DFT results

HfZr2Hg3 (space group I4/mmm), on the lattice of HfZr2Zn3; PBEsol (remark: doubtful: the average over energy may be far from the value at the Fermi level itself, and can even change the other way); density of states within about 0.4 eV of the Fermi energy: 0.688 states/eV per atom
Cs2RbAl3F12 (space group R-3m, No. 166); r2SCAN; energy above the convex hull: 0.0 meV per atom; energy of cohesion: 4.96 eV atom⁻¹; ρ_calc: 3.98 g/cc
RbCdMnCl5 (space group C2/c, No. 15); r2SCAN+U+rVV10 shifted to the HSE06 gap; long-wavelength index of refraction: 1.71; high-frequency dielectric constant: 2.93; n(589 nm): 1.74; Δn (long-wavelength limit): 0.030; Δn(589 nm): 0.033; Abbe no.: 36
La4Ge2N (space group Cmce, No. 64); r2SCAN; unsigned quadrupole coupling constant (QCC) of N: 1.81 MHz; max. NQR freq. (N): 1.36 MHz
Ga2GeSe (space group I-42d, No. 122), holes in the valence band; HSE06 + spin-orbit coupling; max. power factor/τ (T = 300 K): 15 ×10¹⁰ W/(m K² s); max. power factor/τ (T = 600 K): 44 ×10¹⁰ W/(m K² s); max. power factor/τ (T = 900 K): 74 ×10¹⁰ W/(m K² s)
Sr4SiAs4 (space group P-43n, No. 218); r2SCAN+rVV10; elastic stiffness C11: 99.6 GPa; elastic stiffness C12: 23.6 GPa; elastic stiffness C44: 27.1 GPa
HfS2(0001) [P-3m1] covered by AlInN2(010) [Pmc2_1] [wurtzite (10-10)]; r2SCAN+rVV10 with HSE06 band edges; VBO (AlInN2 relative to HfS2): 0.570 eV; CBO (AlInN2 relative to HfS2): 1.24 eV
AuAsSe (space group Pca21), at 300 K; r2SCAN+rVV10; force from third-order IFCs as % of that from second-order IFCs at classical thermal displacements: 17; four-phonon share of heat-carrying phonon scattering in per cent: 10; percentage of lattice thermal conductivity from wave-like tunnelling: 1
SiP (space group R3m); HSE06+D3(BJ); calculated minimum direct band gap: 2.702 eV [experiment: SiP (Cmc21): band gap 1.71 eV]
YMgPt2 (space group P4/mmm); r2SCAN; Mg–Pt nearest-neighbor distance: 2.89 Å; Y–Pt nearest-neighbor distance: 2.89 Å
WRh3/Ga2AsSb(110) interface; r2SCAN with HSE06 band edges (remark: this method failed its lab check); Schottky barrier height for electrons: 0.36 eV; Schottky barrier height for holes: 0.05 eV
Sr2InTeO6 (space group P2_1/c, No. 14); r2SCAN; DOS(EF): 0.14 per eV per atom